Simulation summary

| Crystal | Symmetry | Case | measured | Functional | Remark | Result |
|---|---|---|---|---|---|---|
| Ru<sub>2</sub>PdPt<sub>9</sub> | P4/mmm, no. 123 | - | - | r2SCAN | - | mean Bader basin volume V<sub>Bader</sub> of Ru 13.1 Å3; mean Bader basin volume V<sub>Bader</sub> of Pd 13.7 Å3; mean Bader basin volume V<sub>Bader</sub> of Pt 15.7 Å3 |
| FrCu<sub>3</sub>TiS<sub>4</sub> | P2<sub>1</sub>/m, no. 11 | - | - | r2SCAN | - | convex hull distance ΔE<sub>hull</sub> 0.0 meV/atom; calculated density 4.72 g/cm^3; E<sub>form</sub> (SOC) -0.982 eV atom⁻¹ |
| Sc2Ga4AlInO12 | C2 | +2% uniaxial strain along [100], other dimensions held | - | PBEsol | - | E<sub>strained</sub> − E<sub>unstrained</sub> 2.718 meV/atom; uniaxial stress σ (positive in tension) 4.537 GPa |
| Mg<sub>4</sub>In<sub>2</sub>Ga<sub>3</sub> | C2/m, no. 12 | - | - | r2SCAN | - | plasma energy ħω_p 7.55 eV; rms electron group velocity at E<sub>F</sub> 11.0 ×10⁵ m/s; ρλ 10.0 ×10⁻¹⁶ Ω m²; minimum unscreened plasma frequency 7.24 eV; plasma frequency along the direction where it is highest 7.72 eV; ρλ along the most favorable axis 9.54 ×10⁻¹⁶ Ω m² |
| ScRuCuAl | Pmmm, no. 47 | - | - | r2SCAN | - | Sc-site V<sub>zz</sub> -2.68 ×10²¹ V/m²; Sc-site field-gradient asymmetry parameter 0.41; magnitude of C<sub>Q</sub>(Sc) 14.3 MHz; Sc NQR frequency ν<sub>NQR</sub> (highest line) 3.00 MHz; Ru-site V<sub>zz</sub> 13.7 ×10²¹ V/m²; Ru-site field-gradient asymmetry parameter 0.04 |
| Ba<sub>3</sub>ThSe<sub>7</sub> | Imm2, no. 44 | electron carriers | - | r²SCAN + spin-orbit coupling | The undoped crystal's own electrons and holes change the coefficient by 10 μV/K or more up to 10¹⁸ per cm³ at 900 K, and the second set's often at heavier doping and lower temperature too. Those values hang on the gap, and on giving electrons and holes the same relaxation time. r2SCAN usually makes a gap too narrow. HSE06 gives these bands a gap of 1.72 eV | peak thermoelectric power factor per relaxation time at 300 K 14 ×10¹⁰ W/(m K² s); peak thermoelectric power factor per relaxation time at 600 K 29 ×10¹⁰ W/(m K² s); peak thermoelectric power factor per relaxation time at 900 K 40 ×10¹⁰ W/(m K² s) |
| MnPd<sub>4</sub>Al<sub>3</sub> | R-3m, no. 166 | - | - | r2SCAN | - | 3d-projected electron count per Mn site in the occupied bands 5.4; occupied Mn 3d band center relative to the Fermi level -3.46 eV; 4d-projected electron count per Pd site in the occupied bands 9.4; occupied Pd 4d band center relative to the Fermi level -3.95 eV; 3p-projected electron count per Al site in the occupied bands 2.3; occupied Al 3p band center relative to the Fermi level -4.05 eV |
| SrAlF<sub>6</sub> | R-3m, no. 166 | - | - | r2SCAN | - | unscreened free-electron (Drude) plasma energy 1.12 eV; smallest eigenvalue of the unscreened plasma frequency tensor 0.50 eV; lowest plasmon energy 1.83 eV; width Δ(ħω) of the transparency band above the plasmon 9.41 eV; solar absorptance of an opaque sample 80 %; light transmittance τ<sub>v</sub> of a 10 nm layer 98 % |
| K2CaH3F | Immm | - | - | r²SCAN shifted to the HSE06 gap | - | direct absorption edge (α = 1 μm⁻¹) 4.51 eV; calculated E<sub>onset</sub> − E<sub>g</sub> 0.09 eV; direct absorption edge (α = 10 μm⁻¹) 4.99 eV; direct-transition absorption coefficient α(589 nm) 0.00 per μm; ideal solar cell efficiency η (thickness L = 0.5 μm, direct absorption) 0.0 % |
| Pu2C3-type Th<sub>2</sub>C<sub>3</sub> | - | - | - | PBEsol | - | cell volume per atom 15.2 Å³ per atom |
| Cu<sub>2</sub>NiTeO<sub>6</sub> | I2<sub>1</sub>2<sub>1</sub>2<sub>1</sub>, no. 24 | - | - | r²SCAN+U | - | bulk modulus B 167 GPa |
| FeB-type TiB | - | under biaxial strain of +1.2% in the (010) plane | unstrained TiB (Pnma): band gap = 0 eV (a metal, no gap) | HSE06 | - | calculated band gap 0.00 eV |
| InGa<sub>4</sub>N<sub>5</sub> | I-4, no. 82 | compare: mixture | InGa4N5 (alloy, P63mc): band gap = 2.58 eV (film, 51 nm, band-edge photoluminescence peak) | LDA | - | calculated LDA band gap 1.35 eV |
| Ca3TaN3 | Cmcm | (001) surface, 10.2 Å film | - | PET-MAD-S 1.6 (machine-learned potential) | - | surface energy 0.86 J m⁻² |
| BiSnSbO<sub>6</sub> | P312, no. 149 | - | - | Boltzmann equation in r²SCAN | - | Wigner coherence term as a fraction of the total lattice thermal conductivity at 300 K (r2SCAN, Boltzmann transport) 4.44 %; r2SCAN Boltzmann-transport lattice thermal conductivity anisotropy (highest/lowest direction) at 300 K 1.29; worst-direction phonon thermal conductivity k<sub>ph</sub> at 300 K (Boltzmann transport, r2SCAN) 5.03 W m⁻¹ K⁻¹; mean relative phonon linewidth at 300 K (BTE, r2SCAN) 1.30 %; avg. lattice thermal conductivity (LTC) at 300 K with the r2SCAN meta-GGA 6.01 W m⁻¹ K⁻¹ |
| Ba<sub>2</sub>P<sub>7</sub>Cl | P2<sub>1</sub>/m, no. 11 | - | - | r²SCAN + spin-orbit coupling | - | undoped Seebeck coefficient along the best-conducting direction at 900 K 428 uV/K; zero-doping Seebeck coefficient at 900 K in the second most conductive principal direction -746 uV/K; S (undoped, third-best conducting axis, 900 K) -946 uV/K |